{"formula": "Sc₂S (scandium sulfide)", "sg": "P3̄m1", "case": "uniaxially strained by +1.2% along [11̄00]", "xc": "PET-MAD-S 1.6 (machine-learned potential)", "V/N [Å3/atom]": 20.8}
{"formula": "ScCoNiB₂ (scandium cobalt nickel boride)", "sg": "I4̄m2", "xc": "TM", "V/N [Å3/atom]": 10.0}
{"formula": "HCdOF", "sg": "Pmn2₁", "xc": "r²SCAN", "V/N [Å3/atom]": 11.6}
{"formula": "intermetallic Y₂AgGa", "sg": "Amm2", "xc": "r²SCAN", "V/N [Å3/atom]": 24.2}
{"formula": "Pd₄ZnO₈ (palladium zinc oxide)", "sg": "R3̄m", "xc": "GGA-PBEsol", "V/N [Å3/atom]": 12.4}
{"formula": "intermetallic Mg₈Ga₂SnPb", "sg": "I4/mmm", "xc": "PET-OMat-S (machine-learned potential)", "V/N [Å3/atom]": 24.9}
{"formula": "TiS", "sg": "P-6m2", "case": "at 4 GPa", "xc": "PET-OMAD-S (machine-learned potential)", "V/N [Å3/atom]": 13.9, "experimental value": "TiS (R-3m) at ambient pressure: volume 14.86 Å³/atom (diffraction)"}
{"formula": "ScAlN₂ (scandium aluminum nitride)", "sg": "Cmmm", "xc": "GGA-PBEsol", "V/N [Å3/atom]": 9.9}
{"formula": "Na2ThAs2", "sg": "P-3m1", "case": "+2.4% biaxial strain in the (11-20) plane", "xc": "LC-ωPBE", "V/N [Å3/atom]": 26.7}
{"formula": "Mg₃ZnSe₄ (magnesium zinc selenide)", "sg": "R3̄m", "xc": "r²SCAN", "V/N [Å3/atom]": 20.0}
{"formula": "intermetallic HfTi₂Ga₂", "sg": "P4/mbm", "xc": "PET-MAD-S 1.6 (machine-learned potential)", "V/N [Å3/atom]": 17.1}
{"formula": "intermetallic TaRuAu", "sg": "I4mm", "xc": "r²SCAN", "V/N [Å3/atom]": 16.3}
{"formula": "SrCaSb₂As₂", "sg": "Pm", "xc": "r2SCAN+rVV10", "V/N [Å3/atom]": 27.2}
{"formula": "Ga₂AlP₃ (gallium aluminum phosphide)", "sg": "Pmma", "xc": "r²SCAN", "V/N [Å3/atom]": 20.5}
{"formula": "B₂NP", "sg": "P4̄m2", "case": "at 6 GPa", "xc": "PET-OMAD-S (machine-learned potential)", "V/N [Å3/atom]": 8.3}
{"formula": "Na₂SrSeS", "sg": "P3̄m1", "case": "SL with (m, n) = (2, 2)", "xc": "r²SCAN", "V/N [Å3/atom]": 26.1}
{"formula": "Rb₅I₃Br₂", "sg": "C2/m", "xc": "r2SCAN+rVV10", "V/N [Å3/atom]": 45.1}
{"formula": "Mg3PdZn2", "sg": "P4/mmm", "xc": "r²SCAN", "V/N [Å3/atom]": 16.7}
{"formula": "IO₂F", "sg": "Cc", "case": "biaxial ε∥ = +1%, (010) plane", "xc": "r2SCAN+D3(BJ)", "remark": "doubtful: it relaxed to a cell whose proportions differ from the given one's by over 8%", "V/N [Å3/atom]": 15.8}
{"formula": "CaMg3Pt", "sg": "P21/m", "xc": "r²SCAN", "V/N [Å3/atom]": 23.0}
{"formula": "YFePoO₆", "sg": "P3̄1c", "xc": "r2SCAN+U", "V/N [Å3/atom]": 13.1}
{"formula": "beta-Mg₃As₂", "sg": "P3̄m1", "xc": "HSE", "V/N [Å3/atom]": 21.2, "experimental value": "Mg3As2 (Pn-3m): volume 22.70 Å³/atom (diffraction)"}
{"formula": "rhombohedral LaFeO3", "sg": "R-3c", "xc": "BEEF-vdW", "remark": "doubtful", "V/N [Å3/atom]": 12.0, "experimental value": "LaFeO3 (Pnma): volume 12.14 Å³/atom (275 K, diffraction)"}
{"formula": "intermetallic Hf₃TiNi₆", "sg": "Amm2", "xc": "GGA-PBEsol", "V/N [Å3/atom]": 13.9}